K1 Li1 O5 Si2 in Cm / r²SCAN / energy of formation: -2.66 eV per atom
KIn(CN2)2 in C2/m / HSE06 / theoretical band gap: 3.69 eV
ZrNbGa in P63/mmc / r²SCAN / energy of formation: -0.45 eV per atom
MgO in Fm-3m, -2.4% biaxial strain in the (001) plane / PET-OMAD-S (machine-learned potential) / volume: 9.1 Å³ per atom [measured: unstrained MgO (Fm-3m): volume = 9.31 Å³/atom (296 K, diffraction)]
As2 Cu2 F2 Sr3 in R3̄m / r²SCAN / net moment: 0.00 μB per atom
B11 TiAg in P4/nmm / revPBE / volume: 18.0 Å³ per atom [measured: TiAg (P4/mmm): volume = 17.17 Å³/atom (diffraction)]
Br1 Cl1 Pt1 in P1̄ / HSE06+D3 / energy of formation: -0.38 eV per atom
CsPt5GaTe2 in P4/mmm / r²SCAN+rVV10 / volume: 21.9 Å³ per atom
TaNbC2 in P-6m2 / WC / density of states within about 0.2 eV of the Fermi level: 0.812 states/eV per atom / mean Fermi velocity: 3.572 10⁵ m/s
Ti3Fe9Si4 in I4/mmm / r²SCAN / density: 7.10 g/cm³ / energy above competing phases: 44 meV/atom / cohesive energy: 5.07 eV/atom / states at Fermi level: 0.27 per eV per atom
Co2 Si2 Tb1 in I4/mmm / PBE / energy of formation: -0.82 eV per atom
Cd1 Li1 P1 S4 in I4̄ / r²SCAN+rVV10 / density: 2.87 g/cm³ / cohesive energy: 3.43 eV/atom
vacancy-ordered double perovskite dicesium tin hexaiodide, gap: HSE06, wavelength: 589, thickness: 500 / r²SCAN+rVV10 with independent particles and HSE06's gap, at 589 nm / refractive index at 589 nm: 2.21 / birefringence at 589 nm: 0.000
ordered LiMg₀.₅Zn₀.₅Pt₂ in P4/mmm / r²SCAN / energy of formation: -0.68 eV per atom
F1 H1 K2 in P4/mmm / PBEsol (remark: doubtful) / mean electron mass: 0.75 electron masses
F23 Hg6 Na3 Sn4 in P1 / HSE06 / theoretical least direct gap: 3.37 eV
Ag2 Au1 Sn1 in P3m1 / SevenNet-0 (machine-learned potential) (remark: without LO-TO splitting) / top optical phonon: 143 cm⁻¹
TiRuAgGa in I-4m2, on the lattice of TiRuAgAl / PBEsol / mean distance to the nearest neighbour: 2.641 Å / mean distance from the Ga site to its 12 nearest neighbours: 2.767 Å
alpha-titanium, -1.6% isotropic strain within the (0001) plane / PBEsol / density of states within about 0.2 eV of the Fermi level: 1.057 states/eV per atom / mean Fermi velocity: 2.750 10⁵ m/s / Drude plasma energy (mean over directions): 3.872 eV / Drude plasma energy (in the basal plane): 3.764 eV / Drude plasma energy (along c): 4.080 eV / resistivity times mean free path, ρλ (mean over directions): 11.57 10⁻¹⁶ Ω m² [measured: unstrained Ti (P63/mmc): plasma energy = 2.52 eV (Drude fit by eye to infrared optical constants)]
Cl1 I1 K1 in I4/mmm / r²SCAN+rVV10 / net moment: 0.00 μB per atom
Al1 Si5 Tc1 W2 in I4mm / r²SCAN / density: 8.71 g/cm³ / energy above competing phases: 16 meV/atom / cohesive energy: 5.88 eV/atom / states at Fermi level: 0.07 per eV per atom
CrO2H in R-3m / r²SCAN+rVV10 / energy of formation: -1.96 eV per atom [measured: Cr2O3(H2O) (phase not stated): formation enthalpy = -360 kcal/mol (298 K)]
HfOsGa2 in Cmcm / r²SCAN / energy of formation: -0.35 eV per atom
Ca3 Ga2 Ge1 in Cmcm / r²SCAN+rVV10, from the optical spectrum / plasma energy of the free electrons: 3.00 eV